compound & symmetry & measured & method & remark & formation energy [eV per atom] \\
\hline
Ba1 Cd4 Mg1 P4 & P$\bar{3}$m1, no. 164 & - & r²SCAN & - & -0.52 \\
Ga1 N1 Zr2 & P6$_3$/mmc, no. 194 & - & r²SCAN & - & -1.27 \\
orthorhombic CsPbBr3 & Pnma & - & MS2 & - & -1.34 \\
germanium(II) iodide (GeI$_2$) & P6$_3$mc, no. 186 & GeI2 (P-3m1): formation enthalpy = -77.83 kJ/mol, or -0.2689 eV/atom (powder, 298 K, solution calorimetry) & r²SCAN+rVV10 & - & -0.31 \\
ordered CdPbSe$_{0.5}$Te$_{1.5}$ & Fmm2, no. 42 & - & r²SCAN & - & -0.42 \\
Ta5Se2 & I4/mmm & - & r²SCAN+rVV10 & - & -0.46 \\
Br2 Ca1 I2 Rb2 & I4/mmm, no. 139 & - & rSCAN & - & -2.09 \\
Ag5 Ge2 O6 & P$\bar{3}$1m, no. 162 & - & r²SCAN & - & -0.85 \\
TiSnPt3Se10 & P3m1 & - & r²SCAN+rVV10 & - & -0.60 \\
Al1 Hf1 Rh1 V1 & F$\bar{4}$3m, no. 216 & - & r²SCAN & - & -0.75 \\
ordered SrZr$_{0.2}$Ti$_{0.8}$O$_3$ & R$\bar{3}$m, no. 166 & - & r²SCAN+rVV10 & - & -3.54 \\
Fe1 Sc2 Zr1 & Cmcm, no. 63 & - & r²SCAN & - & 0.01 \\
Ge1 Os2 Re2 Tc5 & Amm2, no. 38 & - & r²SCAN & - & -0.04 \\
ordered Sn$_{0.5}$Ge$_{0.5}$Se$_{0.125}$S$_{0.875}$ & P2$_1$, no. 4 & - & rev-vdW-DF2 & - & -0.42 \\
Cu1 Ge1 Mn2 & P4/mmm, no. 123 & - & MACE-MPA-0 (machine-learned potential) & - & -0.04 \\
Ac1 Na1 Se4 Si1 & P2$_1$/m, no. 11 & - & r²SCAN+rVV10 & - & -1.42 \\
Hf1 Mo1 S4 & R3m, no. 160 & - & MS0 & doubtful: it includes the strain energy of another functional's geometry & -1.05 \\
Li2PbGeS4 & I-42m & - & LDA & - & -0.86 \\
Co4 La8 Sr1 & I4/m, no. 87 & - & r²SCAN & - & 0.03 \\
Ca2AgCuS2F2 & P-4m2 & - & r²SCAN & - & -2.23 \\
Cr1 Lu1 O4 & I4$_1$22, no. 98 & - & r²SCAN+U & - & -2.75 \\
C40 chromium disilicide & - & formation enthalpy = -0.332 eV/atom (298 K) & r²SCAN & - & -0.24 \\
Ba2 Cu1 O6 Te1 & C2/m, no. 12 & - & r²SCAN & - & -2.00 \\
Cu1 F6 Os1 & P$\bar{3}$1c, no. 163 & - & r²SCAN+U & - & -1.88 \\